{"formula": "Mg2SrBa2As4", "sg": "C2/m", "xc": "HSE06 hybrid DFT", "calculated energy band gap [eV]": 0.50}
{"formula": "Zn2Si", "sg": "Fm-3m", "case": "+2% biaxial strain in the (001) plane", "xc": "r²SCAN+D4", "calculated energy band gap [eV]": 0.00}
{"formula": "PdTbSb", "sg": "P6_3/mmc", "xc": "r2SCAN meta-GGA", "remark": "4f levels left out", "calculated energy band gap [eV]": 0.00}
{"formula": "PtAlIn", "sg": "P4/nmm", "xc": "LAK", "calculated energy band gap [eV]": 0.00}
{"formula": "ReMoV2", "sg": "F-43m", "case": "on the lattice of V2MoCr", "xc": "HSE06 hybrid DFT", "calculated energy band gap [eV]": 0.00}
{"formula": "TiHfYKO6", "sg": "P2_1/c", "xc": "HSE06 hybrid DFT", "calculated energy band gap [eV]": 4.58}
{"formula": "InScRb2Br6", "sg": "R-3", "xc": "r2SCAN meta-GGA", "calculated energy band gap [eV]": 2.59}
{"formula": "Cd2BaRb2Se4", "sg": "C2/m", "xc": "TPSSh", "calculated energy band gap [eV]": 2.15}
{"formula": "TiGe3O8", "sg": "Cmmm", "xc": "HSE06 hybrid DFT", "calculated energy band gap [eV]": 3.49}
{"formula": "YInSTe", "sg": "R3m", "xc": "optB88-vdW", "calculated energy band gap [eV]": 1.01}
{"formula": "Bi2Au2PdSb2", "sg": "C2/m", "xc": "HSE06 hybrid DFT", "calculated energy band gap [eV]": 0.00}
{"formula": "(110)-oriented AuTaHf2 surface", "sg": "P4/mmm", "case": "11.8 Å film", "xc": "DFT (PBEsol)", "calculated energy band gap [eV]": 0.00}
{"formula": "PoAlGaSe4", "sg": "I-4", "xc": "HSE06 hybrid DFT", "calculated energy band gap [eV]": 2.16}
{"formula": "Ni7GaSi2", "sg": "I4/mmm", "xc": "r2SCAN meta-GGA", "calculated energy band gap [eV]": 0.00}
{"formula": "(110)-oriented Al5Ti4 surface", "sg": "I4/mmm", "case": "12.2 Å film", "xc": "DFT (PBEsol)", "calculated energy band gap [eV]": 0.00}
{"formula": "Mg3(AsO4)2", "sg": "P21/c", "xc": "HSE06 hybrid DFT", "calculated energy band gap [eV]": 5.98}
{"formula": "SnGeTe3", "sg": "P-31m", "xc": "HSE06 hybrid DFT", "calculated energy band gap [eV]": 0.00}
{"formula": "Ir2ZrSSe5", "sg": "Cm", "case": "at 3 GPa", "xc": "HSE06 hybrid DFT", "calculated energy band gap [eV]": 0.00}
{"formula": "Zn2Mg2SSe3", "sg": "P3m1", "case": "-1% uniaxial strain along [11-20]", "xc": "DFT (PBEsol)", "calculated energy band gap [eV]": 1.48}
{"formula": "alpha-molybdenum ditelluride", "case": "+1% uniaxial strain along [0001]", "xc": "HSE06 hybrid DFT", "calculated energy band gap [eV]": 1.25, "measured": "unstrained MoTe2 (P63/mmc): band gap 1.0 eV (indirect, bulk)"}
{"formula": "SnCa6O8", "sg": "Fm-3m", "xc": "r²SCANh", "calculated energy band gap [eV]": 4.76}
{"formula": "EuLiCs2Br6", "sg": "Fm-3m", "xc": "HSE06 hybrid DFT", "calculated energy band gap [eV]": 1.40}
{"formula": "FeSc2Si2", "sg": "Immm", "xc": "r2SCAN meta-GGA", "calculated energy band gap [eV]": 0.00}
{"formula": "Lu2CAt2", "sg": "P-3m1", "xc": "HSE06 hybrid DFT", "calculated energy band gap [eV]": 0.60}
{"formula": "rhombohedral trinickel diselenide", "xc": "r2SCAN meta-GGA", "calculated energy band gap [eV]": 0.00}
{"formula": "C4H14Br4N2Pd", "sg": "P21/c", "xc": "HSE06 hybrid DFT", "calculated energy band gap [eV]": 2.31}
{"formula": "Hf2Se3S3", "sg": "Pm", "xc": "G0W0 with spin-orbit coupling", "calculated energy band gap [eV]": 1.36}
{"formula": "MnNa2RbH6", "sg": "P2_1/c", "xc": "r2SCAN meta-GGA", "calculated energy band gap [eV]": 0.81}
{"formula": "tribarium silicate (Ba3SiO5)", "sg": "Pa-3", "xc": "r²SCAN0", "calculated energy band gap [eV]": 5.66}
{"formula": "β-tungsten diphosphide", "case": "no spin", "xc": "r²SCAN+rVV10", "calculated energy band gap [eV]": 0.00, "measured": "WP2 (Cmc21): band gap 0 eV (a metal, no gap)"}
{"formula": "InLi2SbBr6", "sg": "R-3", "xc": "HSE06 hybrid DFT", "calculated energy band gap [eV]": 2.44}
{"formula": "CuNiPtHf", "sg": "F-43m", "xc": "HSE06 hybrid DFT", "calculated energy band gap [eV]": 0.00}